| compound | symmetry | system | theory | remark | result | measured |
|---|---|---|---|---|---|---|
| Fe | Fm-3m | - | GGA-PBEsol | - | volume 9.9 Å³ per atom | volume 11.58 Å³/atom (diffraction) |
| CaCuP | P6<sub>3</sub>/mmc | - | r²SCAN | - | calculated band gap 0.00 eV | CaCuP (hexagonal, planar Cu-P sheets, P63/mmc): optical gap 2.5 eV (film, optical transmission and reflection) |
| La<sub>2</sub>FeGaO<sub>6</sub> | P2<sub>1</sub>/c | - | r2SCAN+U | - | Neel temperature 18 K; mean field temperature 43 K; Curie Weiss temperature -119 K; magnon bandwidth 8.4 meV; fastest magnon speed 5.0 km/s | - |
| ScGa<sub>2</sub>N<sub>3</sub> | Immm | - | TM | - | calculated band gap 1.69 eV | - |
| Cu<sub>5</sub>Sn | Cmmm | (100) face, 5.7 Å thick film | PET-OMat-S (machine-learned potential) | - | surface energy 1.19 J/m² | - |
| LiMnBr<sub>4</sub> | P2/m | - | r2SCAN+U+rVV10 | - | magnetisation 0.31 T; spin polarisation at Fermi level 100 % | - |
| Ba<sub>2</sub>SnS<sub>4</sub> | P2<sub>1</sub>/c | - | r2SCAN and r2SCAN+rVV10 | - | static permittivity 12.5 | - |
| Ca<sub>3</sub>Cu<sub>4</sub>WO<sub>8</sub> | R-3m | - | the study of doping limits (r2SCAN, against HSE06's band edges) | - | n-type doping limit below the conduction-band bottom 1.05 eV | - |
| CuNbS<sub>3</sub> | Pnma | electrons as charge carriers | r2SCAN with spin–orbit coupling | The undoped crystal's own electrons and holes change the coefficient by 10 μV/K or more up to 10¹⁹ per cm³ at 600 K and up to 10²⁰ at 900 K, and the second set's often at heavier doping and lower temperature too. Those values, of which some even have their sign reversed, hang on the gap, and on giving electrons and holes the same relaxation time. r2SCAN usually makes a gap too narrow | Seebeck coefficient at 300 K (doping 1e+18 per cm³) -636 μV/K; Seebeck coefficient at 300 K (doping 1e+19 per cm³) -438 μV/K; Seebeck coefficient at 300 K (doping 1e+20 per cm³) -244 μV/K; Seebeck coefficient at 300 K (doping 1e+21 per cm³) -75 μV/K | - |
| LaCuMgSe3 | P21/m | (001) surface, ending in Se over MgSe, from the bulk band edges | HSE | - | surface electron affinity 4.04 eV | - |
| double perovskite Sr<sub>2</sub>MnTeO<sub>6</sub> | P2<sub>1</sub>/c | - | r2SCAN+U | - | shear modulus 62.6 GPa; Young's modulus 162 GPa; Poisson ratio 0.30; density 5.78 g/cm³; hydrostatic bulk modulus 134 GPa; universal anisotropy index 0.13 | - |
| FeRu2RhAl5 | Cmcm | double counting: fixed, bands: r2scan, kelvin: 600 | r2SCAN+DMFT at 600 K with a fixed double counting, paramagnetic | - | paramagnet's gap by DMFT 0.0 eV; mass enhancement by DMFT 1.50; electronic heat capacity coefficient γ by DMFT, per formula unit 13.7 mJ/(mol K²); paramagnet's largest lasting local moment along one axis by DMFT 0.60 μB; largest instantaneous local moment along one axis by DMFT 1.70 μB | - |
| Sc6Sn2B | Fm-3m | - | r²SCAN | - | electrons outside the atoms per formula unit 0.44 | - |
| Hf<sub>5</sub>Zn | P4/mmm | - | r²SCAN | - | width of hyperbolic range 0.00 eV; mean interband ε2 from 800 to 2500 nm 35 | - |
| MgSb<sub>2</sub>O<sub>6</sub> | P4<sub>2</sub>/mnm | - | r²SCAN | - | net moment 0.00 μB per atom | - |
| CuAgTlAlS<sub>4</sub> | I-4 | - | r²SCAN | - | volume 21.7 Å³ per atom | - |